Calculated properties

We ran r2SCAN with the coupling to phonons on N₃ScZr₂ (Immm) and found that its Sommerfeld coefficient γ in r2SCAN is 5.33 mJ/(mol K²).
We ran DFT (r2SCAN) on GeMg₅Pt₆ (Cmmm) and found that its reflectance (450 nm) is 55 %, its reflectance (550 nm) is 53 %, its reflectance (633 nm) is 60 % and its reflectance (650 nm) is 61 %.
When Ni₄Pt₄Rh (I4/mmm) is calculated with DFT (r2SCAN), the permittivity at 633 nm (ε1) is -17 and the permittivity at 633 nm (ε2) is 29.
We ran hybrid DFT (HSE06) on CsF₆GeNa (P312) and found that its computed band gap is 8.31 eV.
We ran r2SCAN+rVV10 on Sn3Te4 (R-3m) and found that its bulk modulus is 33 GPa.
When holes in the valence band of Ag₂CaS₂ (P-3m1) is calculated with r2SCAN with spin–orbit coupling, the Seebeck coefficient at 900 K (doping 1e+18 per cm³) is 761 μV/K, the Seebeck coefficient at 900 K (doping 1e+19 per cm³) is 572 μV/K, the Seebeck coefficient at 900 K (doping 1e+20 per cm³) is 375 μV/K and the Seebeck coefficient at 900 K (doping 1e+21 per cm³) is 188 μV/K.
When Li on Be's site next to a vacancy of Be in wurtzite BeO (P63mc) is calculated with hybrid DFT (HSE06) (remark: Li_Be–v_Be can rearrange into a lower defect), the net spin moment (charge 0) is 3 μB, the net spin moment (charge -1) is 2 μB, the net spin moment (charge -2) is 1 μB and the net spin moment (charge -3) is 0 μB.
We ran r2SCAN+rVV10 on Y₂SiO₅(10-1) covered by Co₂FeAl(111) (remark: this method failed a lab check: work of separation) and found that its work of separation is 1.48 J/m².
When AlFeMn (P4/nmm) is calculated with PET-OMat-S (machine-learned potential), the shear modulus (Hill average) is 96.04 GPa, the Young's modulus (Hill average) is 241.2 GPa, the elastic constant C11 is 246.4 GPa, the elastic constant C12 is 95.28 GPa, the elastic constant C13 is 141.7 GPa and the elastic constant C33 is 238.3 GPa.
We ran r2SCAN+U on La5Cr5O14 (C2) and found that its largest atomic moment is 2.63 μB, its magnetisation is 0.00 T and its lead of parallel spins over the best other order is -133 meV per magnetic atom.
When MnSb₂Sr (P4/nmm) is calculated with r2SCAN+rVV10, the states at Fermi level with spin-orbit coupling is 0.16 per eV per atom.
We ran DFT (r2SCAN) on La3PdPt3 (Imm2) and found that its unscreened plasma energy of free electrons is 3.56 eV, its least unscreened plasma energy over polarisations is 3.33 eV, its lowest plasmon is 11.15 eV, its sunlight absorbed by an opaque piece is 49 %, its daylight through a 10 nm film is 26 % and its width of hyperbolic range is 0.00 eV.
When TiVSnC (P-3m1) is calculated with DFT (r2SCAN), the electrons per atom (filled shells, Ti 3d) is 2.8, the band centre from the Fermi level (filled shells, Ti 3d) is -2.68 eV, the electrons per atom (filled shells, V 3d) is 3.9, the band centre from the Fermi level (filled shells, V 3d) is -2.56 eV, the electrons per atom (filled shells, Sn 5s) is 1.4 and the band centre from the Fermi level (filled shells, Sn 5s) is -7.90 eV.
We ran DFT (r2SCAN) on Mn₂MoV₃ (P4/mmm) and found that its mean Bader basin volume (V) is 11.4 Å³, its mean Bader basin volume (Mo) is 17.9 Å³ and its mean Bader basin volume (Mn) is 15.0 Å³.
We ran hybrid DFT (HSE06) on vacancy-mediated germanium diffusion on the aluminum sublattice in AlN (wurtzite, charge state -2) (remark: this method missed its lab check) and found that its migration barrier (within the (0 0 1) plane) is 2.50 eV.
When amorphous Bi40Ga27Ti16Te17 oxide is calculated with r2SCAN+rVV10 (remark: a learned potential made the glass), the density is 6.582 g/cm³, the Young's modulus is 62.758 GPa, the mean coordination of the cations is 5.018, the mean bond length is 2.105 Å and the formation energy is -1.818 eV/atom.
We ran r2SCAN+rVV10 on C₂N₂Te₃ (Pnma) (under 2 GPa pressure) (remark: doubtful) and found that its hole mass (harmonic mean over directions) is 1.034 m_e.
We ran r2SCAN+rVV10 shifted to the HSE06 gap on AcSe₄Tl₅ (C2/m) and found that its refractive index at long wavelengths is 3.15, its electronic permittivity is 9.92, its refractive index at 589 nm is 3.84, its birefringence at long wavelengths is 0.159, its birefringence at 589 nm is 0.270 and its onset of direct absorption at 1 per μm is 1.67 eV.
When P₂S₇ (P-1) is calculated with r2SCAN+rVV10, the highest phonon frequency is 726 cm-1, the mean phonon frequency is 279 cm-1, the Debye temperature of the mean phonon frequency is 535 K, the widest phonon gap is 126 cm-1, the zero point energy is 51.9 meV/atom and the isochoric specific heat at 298 K is 0.652 J/(g K).
When N (P-1) (ε_[010] = +1.5%, uniaxial) is calculated with rev-vdW-DF2, the computed band gap is 6.62 eV. In the lab, N2 (Pa-3) shows an optical gap of 8.5 eV (film, 6 K, VUV absorption).
We ran DFT (r2SCAN) on Ba3Nb8H2O11 (I4/mmm) and found that its density is 6.51 g/cm³, its energy above competing phases is 93 meV/atom, its cohesive energy is 6.19 eV/atom and its states at Fermi level is 0.23 per eV per atom.
We ran r2SCAN+rVV10 on AlAs₄Mn₃Mo (P4/m) and found that its largest atomic moment is 3.46 μB, its magnetisation is 0.00 T, its size of the spin polarisation at Fermi level is 0.00 % and its lead of parallel spins over the best other order is -66 meV per magnetic atom.
We ran DFT (r2SCAN) on the interface between crystalline RhW and a-HfO₂, with 7 O/nm² at the interface (remark: a learned potential made the glass; this method failed its lab check) and found that its effective work function is 5.333 eV.
We ran DFT (r2SCAN) on AgAsCa (P6₃mc) and found that its energy above hull is 41 meV/atom, its cohesive energy is 3.47 eV/atom and its density is 5.58 g/cm³.
We ran hybrid DFT (HSE06) on N₂PaSbU (I4mm) and found that its computed band gap is 0.21 eV.
We ran DFT (r2SCAN) on skutterudite As₁₂Os₄Th and found that its electronic permittivity is 21.8, its ionic permittivity is 39.9, its refractive index is 4.67, its birefringence is 0.000, its reflectance below the gap is 0.419 and its electronic polarisability is 65.4 Å³ per formula unit.
We ran DFT-LDA on IrNbPb (F-43m) and found that its Poisson's ratio (Hill average) is 0.353, its longitudinal speed of sound in a polycrystal is 4.398 km/s, its transverse speed of sound in a polycrystal is 2.095 km/s and its elastic Debye temperature is 259.1 K.
We ran DFT (r2SCAN) on CoFePtTa (Pmmm) and found that its shear modulus is 131 GPa, its Young's modulus is 333 GPa, its Poisson ratio is 0.27, its density is 15.2 g/cm³, its hydrostatic bulk modulus is 239 GPa and its universal anisotropy index is 0.56.
When D023 Al₃Zr is calculated with DFT (r2SCAN), the plasma energy is 4.5 eV, the root mean square Fermi speed is 0.74 ×10⁶ m/s, the coupling weighted logarithmic mean phonon energy is 27 meV, the coupling weighted root mean square phonon energy is 30 meV, the lambda times mean square phonon energy is 160 meV² and the phonon energy below which half of lambda lies is 28 meV.
When C₂₀H₁₄Cl₆Hg₃N₄ (P-1) is calculated with r2SCAN+rVV10, the computed band gap is 1.90 eV.
When C12H16F6O6 (P21212) is calculated with r2SCAN+rVV10 shifted to the HSE06 gap, the onset of direct absorption at 1 per μm is 7.13 eV, the computed onset above band gap is 0.05 eV, the onset of direct absorption at 10 per μm is 7.36 eV, the direct absorption at 589 nm is 0.00 per μm and the efficiency of an ideal solar cell 0.5 μm thick by direct absorption is 0.0 %.
We ran DFT (PBEsol) on Ag₂LiS₄Sb (I-42m) and found that its elastic Debye temperature is 200.2 K.